Simulation summary

With PBEsol+D3(BJ), we obtain for MgH$_2$OCl$_2$ in No. 62 (remark: doubtful: it includes the strain energy of another functional's geometry) an enthalpy of formation of -1.65 eV per atom. Experiment gives MgH2OCl2 (Pnma) a formation enthalpy of -967.4 kJ/mol (298.15 K, solution calorimetry).
Calculations on BaCo$_2$Ga$_5$ in No. 71 with r2SCAN meta-GGA yield an enthalpy of formation of -0.29 eV per atom.
With r2SCAN meta-GGA, we obtain for YCu$_6$Al$_6$ in No. 71 an enthalpy of formation of -0.39 eV per atom.
Calculations on Ba$_3$MnNb$_2$O$_9$ in No. 164 with r2SCAN+U yield an enthalpy of formation of -3.16 eV per atom.
Calculations on Ca$_3$Al$_2$O$_6$ in No. 139 with r2SCAN meta-GGA yield an enthalpy of formation of -3.25 eV per atom. Measurements on Ca3Al2O6 (Pa-3) find a formation enthalpy of -857.5 kcal/mol, or -3.38 eV/atom (298 K).
With r2SCAN+rVV10, we obtain for Mg3In2F8 in C2/m an enthalpy of formation of -3.18 eV per atom.
Calculations on CsRbMnF$_6$ in No. 216 with r2SCAN+U yield an enthalpy of formation of -2.94 eV per atom.
With r2SCAN meta-GGA, we obtain for Rb$_3$TaCl$_2$F$_6$ in No. 12 an enthalpy of formation of -3.03 eV per atom.